Within r2SCAN meta-GGA, Th3Si2 (space group P4/mbm) is found to have a mean atomic volume of 25.7 Å3/atom. When it is measured, the volume is 25.50 Å³/atom (diffraction).

BePt₃ (space group P4/mmm) was studied in r2SCAN meta-GGA, where its mean atomic volume equals 13.3 Å3/atom.

RhLiO₂ (space group I4₁/amd) was studied in r²SCAN+rVV10, where its magnetic moment per atom equals 0.00 Bohr magnetons per atom.

PdRbF₃ (space group Pm-3m) was studied in HSE06 hybrid DFT, where its largest atom-resolved magnetic moment equals 1.38 μB and its μ_0M_s equals 0.00 T.

Within a learned potential, quasi-harmonic to first order, on a structure that the potential relaxed and DFT didn't, Bi₃BeZr₅ (space group P6₃/mcm) is found to have a mean linear thermal expansivity at room temperature calculated with a machine-learned force field (MLFF) of 9.5 ppm/K, a MLIP-predicted mean CLTE, 300 K to 1000 K of 9.9 ppm/K, a MLIP-predicted mode-averaged Gruneisen parameter at room temperature of 1.78, a MLIP-predicted isochoric thermal pressure coefficient at room temperature of 3.25 MPa/K, a linear thermal expansion coefficient along the a axis at room temperature from a machine-learning potential of 8.9 ppm/K and a coefficient of thermal expansion in the b direction at room temperature calculated with a machine learning interatomic potential of 8.9 ppm/K.

Te3O5F2 (space group P21) was studied in r2SCAN meta-GGA, where its ε_inf equals 4.33.

A two-dimensional (2D) nanosheet of Sn₂Pb₂S₃Se₃ (space group C2/m) (2 layers) was studied in PBE+D3(BJ), where its energy of cleavage equals 0.42 J m⁻².

PbAgO₂ (space group R-3m) was studied in r2SCAN meta-GGA, where its computed band gap equals 0.00 eV.

MgBaSbH (space group P3m1) was studied in r2SCAN meta-GGA, where its mean atomic volume equals 25.8 Å3/atom.

Within r2SCAN meta-GGA, Y replacing Ca in W₂CaBaO₈ (space group I-4) (1 in 4) is found to have a unit-cell parameter a of 5.443 Å, a lattice constant c of 11.97 Å, an average bond length at the dopant site (8 nearest neighbors) of 2.434 Å and a volumetric strain based on volume per atom of -1.194 %.

Ti₃CN₂ (space group P-3m1) (on the lattice of Hf3CN2) was studied in PBEsol+SOC, where its computed band gap equals 0.00 eV.

Within r2SCAN meta-GGA, MnRuAl2 (space group P4/mmm) is found to have a largest atom-resolved magnetic moment of 3.42 μB, a μ_0M_s of 0.00 T, a Fermi-level spin polarization magnitude of 0.0 % and a lowest energy among non-FM spin configurations, referenced to FM of -110 meV per magnetic atom.

AlPO₄-20 was studied in r²SCAN, of the electrons alone, at long wavelengths, where its birefringence equals 0.000 and its real part of the refractive index equals 1.361. In experiments on AlPO4 (berlinite, P3121), the refractive index is 1.524 (mean of ordinary and extraordinary indices, wavelength not clearly stated).

Within r2SCAN meta-GGA, ZnLi₂H (space group R-3m) is found to have a density of 2.94 g/cm3, an E_coh per atom of 1.98 eV/atom and a total density of states (TDOS) at E_F of 0.192 per eV per atom.

Within r2SCAN meta-GGA, Cs2NaCoAs2 (space group C2/m) is found to have an E_f of -0.39 eV/atom.

B2 AgSc was studied in DFT (PBE), where its mean atomic volume equals 20.4 Å3/atom. Experimentally, it has a volume of 19.86 Å³/atom (diffraction).